Calculated properties

When Al2AsIn4P5 in P3m1, no. 156 (ε_biax = +1.6% in the (0001) plane) is calculated with HSE06, the lattice constant a is 4.155 Å, the lattice constant c is 19.93 Å, the density is 4.140 g/cm³, the mean distance to the nearest neighbour is 2.490 Å, the shortest distance from In to its first shell of neighbours is 2.545 Å and the longest distance from In to its first shell of neighbours is 2.589 Å.
We ran r2SCAN on Co3Ni2PtW2 in Pmm2, no. 25 (uniaxially strained by +0.75% along [001]) and found that its lattice constant a is 3.489 Å, its lattice constant b is 5.261 Å, its lattice constant c is 5.291 Å, its density is 14.65 g/cm³, its mean distance to the nearest neighbour is 2.502 Å and its shortest distance from Co to its first shell of neighbours is 2.468 Å.
When strontium metagermanate in Pm-3m, no. 221 is calculated with PBE+D3, the lattice constant a is 3.827 Å.
We ran r2SCAN on In7N3Sb2As2 in P1 and found that its lattice constant a is 6.976 Å, its lattice constant b is 6.991 Å, its lattice constant c is 7.013 Å, its density is 6.302 g/cm³, its mean distance to the nearest neighbour is 2.372 Å and its shortest distance from In to its first shell of neighbours is 2.208 Å.
As measured, ZnAl2O4 (Fd-3m) has a = 8.085 Å (gahnite, spinel, 299 K, X-ray diffraction). We ran vdW-DF3-opt2 on zinc aluminate spinel and found that its lattice constant a is 8.121 Å.
We ran HSE06 on ClHORb2 in P21/m, no. 11 and found that its lattice constant a is 6.762 Å, its lattice constant b is 4.458 Å, its lattice constant c is 8.678 Å, its density is 2.970 g/cm³, its mean distance to the nearest neighbour is 2.133 Å and its β of the conventional cell is 107.3 °.
When Al3Hf3NiPt2 in P-62m, no. 189 (uniaxially strained by +0.8% along [0001]) is calculated with r2SCAN, the lattice constant a is 7.027 Å, the lattice constant c is 3.532 Å, the density is 11.71 g/cm³, the mean distance to the nearest neighbour is 2.624 Å, the shortest distance from Hf to its first shell of neighbours is 2.784 Å and the longest distance from Hf to its first shell of neighbours is 3.080 Å.
In the lab, Cu2CdGeS4 (Pmn21) shows a = 7.705 Å (powder X-ray diffraction, on the paper's own axes). In the lab, unstrained Cu2CdGeS4 (orthorhombic, Pmn21) shows a density of 4.6067 g/cm³ (from X-ray cell). We ran HSE06 on wurtzite-stannite Cu2CdGeS4 in Pmn21 (-0.8% uniaxial strain along [001]) and found that its lattice constant a is 7.756 Å, its lattice constant b is 6.594 Å, its lattice constant c is 6.267 Å, its density is 4.563 g/cm³, its mean distance to the nearest neighbour is 2.288 Å and its shortest distance from S to its first shell of neighbours is 2.228 Å.